Computed values

We ran r2SCAN on cubic CaYPdGa (F-43m) and found that its theoretical bandgap energy is 0.00 eV. We ran HSE06 on Rb3Te2S (P-62m) and found that its theoretical bandgap energy is 1.18 eV. When a (110) film of Ta3W (about 9 Å thick, with V for the outermost W) is calculated with HISS, the theoretical bandgap energy is 0.00 eV. We ran GLLB-SC on orthorhombic CdBe2S2Se (Imm2) (uniaxial [100] strain of +1.6%, laterally clamped) and found that its theoretical bandgap energy is 3.30 eV. When cubic Pd3In (Pm-3m) (-1% uniaxial strain parallel to [001]) is calculated with r2SCAN, the theoretical bandgap energy is 0.00 eV. When a (100) film of Ni2AgSn (about 9 Å thick ({0001} on the underlying hexagonal axes), with Sb for the outermost Sn) is calculated with HSE06, the theoretical bandgap energy is 0.00 eV. We ran HISS on orthorhombic Co4CuAgAl2 (Cmmm) (+4.5% (001) biaxial strain, out-of-plane dimension fixed) and found that its theoretical bandgap energy is 0.00 eV. We ran LDA on a slab cut parallel to the (101) plane of Ta4FeRh (about 8 Å thick, with manganese in place of the outermost iron) and found that its theoretical bandgap energy is 0.00 eV. When CsGaCdCl6 (P312) is calculated with evGW0@r²SCAN, the theoretical bandgap energy is 6.86 eV. We ran HSE06 on monoclinic Li2Sn(OH)6 (P21/c) and found that its theoretical bandgap energy is 5.95 eV. We ran G0W0 with spin-orbit coupling on defect chalcopyrite ZnGa2Se4 (I-4) and found that its theoretical bandgap energy is 2.82 eV. In the lab, it shows a band gap of 2.2 eV (defect chalcopyrite, 298 K, approximate). When Ba2BiNbO6 (I4/m) is calculated with DD-r²SCANH, the theoretical bandgap energy is 3.70 eV. In experiments on Ba2BiNbO6 (double perovskite, R-3), the band gap is 2.8 eV (film, 300 K, UV-vis-NIR absorption). We ran PBEsol on orthorhombic MoNi (Pmma) and found that its theoretical bandgap energy is 0.00 eV. We ran HSE06 on trigonal Sr3Mn2NbO9 (P-3m1) and found that its theoretical bandgap energy is 1.65 eV. When the (101) surface of YbPb (P4/mmm) (8.3 Å film) is calculated with HSE06, the theoretical bandgap energy is 0.00 eV. When trigonal TiPt3S8 (P-3m1) is calculated with HSE06+D3(BJ), the theoretical bandgap energy is 0.23 eV. When tetragonal Hf4NbN4 (I4/m) (at 20 GPa) is calculated with r2SCAN, the theoretical bandgap energy is 0.00 eV. We ran LDA on a slab cut parallel to the (0001) plane of Pt2In3 (about 11 Å thick, with zinc in place of the outermost indium) and found that its theoretical bandgap energy is 0.00 eV. We ran G0W0 with spin-orbit coupling on Mg4Se3S (R3m) and found that its theoretical bandgap energy is 4.58 eV. When monoclinic Nb2VSiGe5 (C2) is calculated with MVS, the theoretical bandgap energy is 0.00 eV. When monoclinic LiSeS7 (Cm) is calculated with HSE12, the theoretical bandgap energy is 0.00 eV. When hexagonal HfCuGe (P63/mmc) is calculated with LAK, the theoretical bandgap energy is 0.00 eV. We ran HSE06 on Cu2TaF8 (P-3m1) and found that its theoretical bandgap energy is 0.00 eV. When RuBr3 (Pmmn) is calculated with HSE06, the theoretical bandgap energy is 1.10 eV.